formula & symmetry & case & method & volume [Å³/atom] & experimental value \\
\hline
rhombohedral In3ZnNa3Cl8 & R-3m & - & r²SCAN+rVV10 & 27 & - \\
monoclinic ZnV3P4O14 & P2_1/c & - & r²SCAN+U & 11 & - \\
orthorhombic ThCrSe3 & Pnma & - & r2SCAN & 24 & - \\
monoclinic zinc diarsenide & - & - & r²SCAN+rVV10 & 23 & volume = 23.29 Å³/atom (diffraction) \\
tetragonal Cr2V5Zr & I4/mmm & - & HSE06 & 14 & - \\
hexagonal CaSi2 (calcium disilicide) & P6_3mc & - & r2SCAN & 22 & CaSi2 (P-3m1): volume = 22.25 Å³/atom (diffraction) \\
tetragonal Ru4FeSr10O20 & I4/m & - & r²SCAN+U & 14 & - \\
rhombohedral Ti6CSb & R-3 & - & r2SCAN & 16 & - \\
monoclinic Ga2Al3Sb2As3 & Cm & -1% biaxial strain in the (001) plane & PBEsol & 25 & - \\
Cu2Zn3SiS6 & Cm & - & HSE06 & 19 & - \\
triclinic N2IBrCl2 & P-1 & - & PET-OMat-S+D3(BJ) (machine-learned potential) & 30 & - \\
tetragonal WMoSi4 & P4/nmm & - & MACE-MPA-0 (machine-learned potential) & 14 & - \\